GGA-PBEsol gives tetragonal Y3PdAg2 (space group P4/mmm) (at 1 GPa) a mean atomic volume of 22 A^3/atom.
r²SCAN predicts that rhombohedral RhPt3Sb8 (space group R-3) has a mean atomic volume of 23 A^3/atom.
r²SCAN gives tetragonal RhPtGa2 (space group P4/mmm) a mean atomic volume of 14 A^3/atom.
r²SCAN predicts that BaFeAl3 (space group Pm-3m) has a mean atomic volume of 21 A^3/atom.
PBEsol+U gives cubic NdNi4Ag (space group F-43m) (remark: doubtful) a mean atomic volume of 14 A^3/atom.
r2SCAN+rVV10 predicts that monoclinic K2PdBr4F2 (space group C2/m) has a mean atomic volume of 25 A^3/atom.
HSE gives cubic CaTiF6 (space group Fm-3m) (-1% biaxial strain in the (001) plane) a mean atomic volume of 17 A^3/atom. Experimentally, unstrained CaTiF6 (R-3m) has a volume of 16.99 Å³/atom (diffraction).
r2SCAN+rVV10 predicts that La4GeTe2Se (space group P2/m) has a mean atomic volume of 32 A^3/atom.
r²SCAN gives monoclinic Co2Fe3 (space group C2/m) (+1.2% biaxial strain in the (001) plane) a mean atomic volume of 12 A^3/atom.
r2SCAN+SOC gives hexagonal Zr2Sn (space group P63/mmc) a mean atomic volume of 22 A^3/atom.
r²SCAN predicts that tetragonal Ni9ZnGa2 (space group P4/mmm) has a mean atomic volume of 11 A^3/atom.
r²SCAN predicts that tetragonal Sm2BiHO (space group I-4m2) has a mean atomic volume of 20 A^3/atom.